Compound, Symmetry, System, Theory, Remark, Result, experimental value
trigonal CdGeTeO6, P312, -, r²SCAN0, -, theoretical E_gap 5.23 eV, -
Sm3Ga5O12, Ia-3d, -, DFT (r2SCAN), -, vibrational contribution to the free energy at 50 K 66 meV atom⁻¹; vibrational contribution to the free energy at 100 K 64 meV atom⁻¹; vibrational contribution to the free energy at 200 K 56 meV atom⁻¹; vibrational contribution to the free energy at 298 K 40 meV atom⁻¹; vibrational contribution to the free energy at 600 K -45 meV atom⁻¹; vibrational contribution to the free energy at 1000 K -213 meV atom⁻¹, -
rhombohedral La3Rh8Sn, R3m, -, DFT (r2SCAN), -, DOS at E_F 0.71 per eV per atom, -
CuCdGaS3, Cm, -, DFT (r2SCAN), -, softest optical mode frequency at q = 0 (negative if unstable) 57.82 cm⁻¹, -
trigonal Li2MnBr6, P-31m, -, hybrid DFT (HSE06), -, theoretical E_gap 1.21 eV, -
AsS2, P21, -, r²SCAN+rVV10, -, max. phonon frequency 493 cm⁻¹; average phonon wavenumber 214 cm⁻¹; Debye temperature Θ_D based on the mean phonon frequency ⟨ω⟩ 411 K; largest phonon band gap 85 cm⁻¹; zero-point vibrational energy 39.9 meV atom⁻¹; c_V(298 K) 0.482 kJ/(kg K), -
tetragonal Fe2Rh3Pd, P4/mmm, -, DFT (r2SCAN), -, on-site magnetic moment m_Fe 3.41 μB; on-site magnetic moment m_Pd 0.36 μB, -
tetragonal Hf8NiCo3, P4/mmm, +0.75% biaxial strain in the (001) plane, PBEsol+DMFT, -, maximum PM-phase persistent d-shell moment 0.612 μB; highest instantaneous on-site magnetic moment of the d electrons 1.516 μB; quasiparticle mass enhancement 1.570, -
orthorhombic CuHgSCl, Pmma, -, r²SCAN+rVV10, -, density of states effective mass of holes 3.5 m0; effective DOS N_v (T = 300 K) 1.6e+20 per cm³; energy separation ΔE to the next valence band 0.00 eV, -
(10-10) trigonal Ga5AlN3As3 surface, P31m, 10.7 Å film, hybrid DFT (HSE06), doubtful: it includes the strain energy of another functional's geometry, γ_surf -0.28 J/m^2, -
NaSn(C2O4)F·H2O, P-1, -, r²SCAN+rVV10, -, V/N 12.1 Å³/atom, "volume = 12.86 Å³/atom (300 K, diffraction)"
monoclinic LiBeN, P2_1/c, C_N, r²SCAN with HSE06 band edges, -, photoluminescence linewidth at 300 K for recombination of a valence-band hole with the defect in charge state -1 0.59 eV, -
orthorhombic SrZnOS, Cmc2_1, at 300 K, DFT (r2SCAN), -, frequency below which phonons contribute 50% of κ_L 58 cm⁻¹; frequency below which phonons contribute 90% of κ_L 130 cm⁻¹, -
Ba3GeO4, Pmn21, -, DFT (r2SCAN), -, Kurtz–Perry effective second-harmonic generation coefficient d_KP 1.70 pm/V; max. d_SHG (all polarizations parallel) 2.69 pm/V; Miller coefficient 0.054 pm/V, -
hexagonal SrLiSb, P-6m2, -, RPA@r²SCAN, -, E_form -1.01 eV per atom, -
LaGa2, I41/amd, -, DFT (r2SCAN), -, mean Bader basin volume V_Bader of La 24.0 Å3; mean Bader basin volume V_Bader of Ga 23.7 Å3, -
tetragonal Fe7InCN, P4/nmm, -, MACE-MPA-0 (machine-learned potential), -, K_0 195 GPa, -
monoclinic AgMn3(H2AsO4)(AsO4)2, C2/c, -, r²SCAN+U, -, conduction-band density-of-states effective mass 0.41 m0; effective density of states for electrons at T = 300 K 6.5e+18 per cm³; energy separation to the next conduction band of the same spin 1.93 eV; effective mass of holes 4.5 m0; density of states effective mass of holes 5.6 m0; effective DOS N_v (T = 300 K) 3.3e+20 per cm³, -
Sr5Ti2N6, C2/c, -, DFT (r2SCAN), -, B/G ratio 2.35; P-wave velocity V_P 5.15 km/s; transverse speed of sound 2.68 km/s; average speed of sound 3.00 km/s; θ_Debye 338 K; minimum phonon thermal conductivity 0.84 W m-1 K-1, -
LSO (Lu2SiO5), -, -, DFT (r2SCAN), -, wavenumber of the most intense Raman band 889 cm⁻¹; strongest Raman peak area as % of total spectral area 10; absolute Raman efficiency of the dominant peak 18 ×10⁻⁹ per cm per sr; sum of the scattering efficiencies of all Raman lines 170 ×10⁻⁹ per cm per sr; mean optical dielectric constant 3.36, -
MgSe, R3m, -, r²SCAN+rVV10, -, energy separation ΔE to the next valence band 0.00 eV, -
orthorhombic AgCrF7, Pnma, "Vac_Ag^{0}, Ag-rich", DFT (r2SCAN), -, formation energy of the unrelaxed defect 4.80 eV; total moment difference (final − initial) 1 μB, -
orthorhombic Pd7PbSb2, Fmmm, -, AM05, -, average DOS within approximately ±0.2 eV of the Fermi level 0.328 states/eV per atom, -
GaAl3Sb3As, Pmm2, +0.75% biaxial strain in the (100) plane, PBE0-1/3, -, theoretical minimum direct band gap 2.334 eV; E(ε) − E(0) 1.281 meV atom⁻¹; average in-plane stress (tensile positive) 0.997 GPa, -